DFT results

We ran r2SCAN shifted to the HSE06 gap + SOC on Bi4GeS7 (space group Cm) and found that its computed absorption onset relative to the band gap is 0.34 eV, its direct absorption edge (α = 10 μm⁻¹) is 1.40 eV, its direct contribution to the absorption coefficient at 589 nm is 33 per μm and its ideal solar cell efficiency η (thickness L = 0.5 μm, direct absorption) is 15.8 %. When LiTl3U2S6 (space group C2/m) is calculated with r2SCAN+rVV10, the occupation n_3p per S atom is 4.5 and the occupied S 3p band centre relative to E_F is -3.22 eV. We ran r2SCAN shifted to the HSE06 gap on YAlO3 (space group Pmc2_1) and found that its long-wavelength limit of the optical refractive index n_∞ is 1.87, its optical permittivity ε_opt is 3.50, its refractive index at 589 nm is 1.90, its static electronic birefringence is 0.022, its double refraction for 589 nm light is 0.023 and its Abbe no. is 55. Measurements on YAlO3 (Pnma) find a refractive index of 1.95 and a size of the birefringence of 0.017 (single crystal, at 589 nm). Measurements on YAlO3 (orthorhombic distorted perovskite (Pbnm), Pnma) find an electronic permittivity of 3.677 (single crystal, along a, 300 K, spectroscopic ellipsometry). When a pair made of oxygen substituting for nitrogen and silicon substituting for boron in BN (space group F-43m) is calculated with HSE06 (remark: shallow levels aren't counted), the highest thermodynamically stable charge state is 2 e and the q_min (most negative stable charge) is 0 e. We ran r2SCAN on LiNb5O8 (space group P2_1/c) and found that its crystallographic density D_x is 5.31 g cm⁻³, its formation energy ΔE_cp relative to the most competing phases is 124 meV per atom and its cohesive energy is 6.50 eV atom⁻¹. We ran r2SCAN with HSE06 band edges on interstitial F in LiCaTmF6 (space group P42nm) (in the growth that favours it most) and found that its defect formation energy E^f for a mid-gap Fermi level is -1.88 eV. When LaY15O24 (space group C2) is calculated with r2SCAN, the maximum longitudinal piezoelectric coefficient e_33* is 0.10 C/m², the maximum longitudinal piezoelectric coefficient d_33* is 0.5 pC/N, the maximum shear piezoelectric charge constant is 0.9 pC/N, the magnitude of the hydrostatic piezoelectric strain constant is 0.4 pC/N, the largest longitudinal piezoelectric voltage constant is 4.3 mV m/N and the square of the maximum thickness-mode electromechanical coupling factor is 0.0 %. We ran r2SCAN on Rb2Ga2SiGe (space group P-6m2) (+2% biaxial strain in the (0001) plane) and found that its average volume per atom is 31 Å³ per atom. We ran r2SCAN on HfWS3Se (space group R3m) (on the lattice of TiWS3Se) and found that its DOS within ~0.2 eV of E_F is 0.211 states/eV per atom. We ran r2SCAN on SrAu2Al2 (space group I4/mmm) and found that its Al quadrupolar coupling magnitude is 2.05 MHz and its max. NQR freq. (Al) is 0.616 MHz. When ZrTaV2Ge2 (space group P4mm) is calculated with r2SCAN, the elastic stiffness constant C11 is 211 GPa, the elastic stiffness constant C12 is 184 GPa, the elastic stiffness constant C13 is 88.3 GPa, the elastic stiffness constant C33 is 334 GPa, the elastic stiffness constant C44 is 87.0 GPa and the elastic stiffness constant C66 is 167 GPa. When Sc3TiCo16Au4 (space group P-43m) is calculated with SevenNet-0 (machine-learned potential), the compression modulus is 167 GPa. When VClBr3 (space group Pmn2_1) (at 2 GPa) is calculated with r2SCAN+D3(BJ), the average volume per atom is 28 Å³ per atom. When ZnGa2GeO6 (space group P-3m1) is calculated with rVV10, the minimum optical phonon frequency ω_min at the Γ point (imaginary modes negative) is 44.46 cm^-1. We ran r2SCAN+rVV10 on GeIrS4 (space group C2/m) and found that its Ge 4s partial density of states at the Fermi level per eV per Ge atom is 0.014, its Ge 4p partial density of states at the Fermi level per eV per Ge atom is 0.076, its Ir 5d partial density of states at the Fermi level per eV per Ir atom is 1.46 and its S 3p partial density of states at the Fermi level per eV per S atom is 0.77. When a PtTe2 contact to 1L MoTe2 is calculated with r2SCAN+rVV10 with HSE06 band edges (remark: this method failed a lab check: a barrier's change between two contacts, against spectra), the n-SBH is 0.577 eV and the p-SBH is 0.799 eV. We ran PBEsol on Mg2CdHgTe4 (space group Pm) and found that its minimum optical phonon frequency ω_min at the Γ point (imaginary modes negative) is 20.82 cm^-1. When beryllium substituting for aluminum in ScAl3N4 (space group Amm2) is calculated with the study of a defect (r2SCAN, against HSE06's band edges, with one trapped carrier's self-interaction removed), the ΔH_f of the defect at E_F = E_VBM + E_g/2 in its most favorable growth limit is 1.77 eV. We ran PBEsol on Ti6O (space group P-31m) (+2% uniaxial strain along [0001]) and found that its average volume per atom is 15 Å³ per atom. As measured, unstrained Ti6O (P-31m) has a volume of 15.43 Å³/atom (diffraction). When LuSc2N3 (space group P-3m1) is calculated with HSE06, the formation energy is -2.0 eV atom⁻¹. We ran r2SCAN on Zr8Co2C (space group C2/m) and found that its average volume per atom is 19 Å³ per atom. We ran r2SCAN+U on Sr2FeF6 (space group P2_1/c) and found that its V_zz at the Sr nucleus is -4.11 ×10²¹ V/m², its (V_xx − V_yy)/V_zz at the Sr site is 0.59, its Sr quadrupolar coupling magnitude is 30.3 MHz, its max. NQR freq. (Sr) is 4.90 MHz, its V_zz at the Fe nucleus is 16.9 ×10²¹ V/m² and its (V_xx − V_yy)/V_zz at the Fe site is 0.18. We ran r2SCAN on LiAuAl (space group P6_3/mmc) and found that its DOS at the Fermi level (SOC included) is 0.27 per eV per atom. We ran r2SCAN+rVV10 on P63/mmc Mg(0001) on P63/mmc Er(0001) and found that its interface separation energy is 1.92 J m⁻², its shortest distance across the interface is 3.11 Å and its contact potential V_c is 0.495 eV. When BaRhZn4 (space group Pmma) is calculated with r2SCAN, the reflectivity for light of wavelength 450 nm is 51 %, the reflectivity for light of wavelength 550 nm is 51 %, the reflectivity for light of wavelength 633 nm is 60 % and the reflectivity for light of wavelength 650 nm is 61 %. When V4Cr3Ru2 (space group P-3m1) is calculated with r2SCAN, the average volume of vanadium atoms by Bader partitioning is 10.5 Å^3, the average volume of chromium atoms by Bader partitioning is 12.6 Å^3 and the average volume of ruthenium atoms by Bader partitioning is 19.6 Å^3. When DyRu2SiC (space group Cmcm) is calculated with r2SCAN, the average volume per atom is 15 Å³ per atom. When V2PtPdGa2 (space group P-6m2) is calculated with HSEsol (remark: not the ground state; doubtful), the computed VBM–CBM gap is 0.0 eV. We ran r2SCAN on MgNi5B2 (space group Immm) and found that its bare intraband plasma frequency ħω_p is 4.39 eV, its smallest eigenvalue of the unscreened plasma frequency tensor is 3.53 eV, its energy of the lowest plasmon mode is 16.88 eV, its plasmonic quality factor −ε_1/ε_2 at 633 nm is 0.52, its solar absorptivity of the opaque material is 37 % and its visible light transmittance of a 10 nm film is 27 %. We ran r2SCAN on β-Ga2O3(001) covered by WC and found that its specific interface energy γ_i is 2.85 J m⁻². We ran r2SCAN+U on Ac2ScVO6 (space group P2_1/c) and found that its first-neighbor distance r(V–O) is 2.00 Å, its first-neighbor distance r(Sc–O) is 2.08 Å and its first-neighbor distance r(Ac–O) is 2.52 Å. When Pr2Ni2Tl (space group Cmmm) is calculated with r2SCAN, the average volume per atom is 23 Å³ per atom.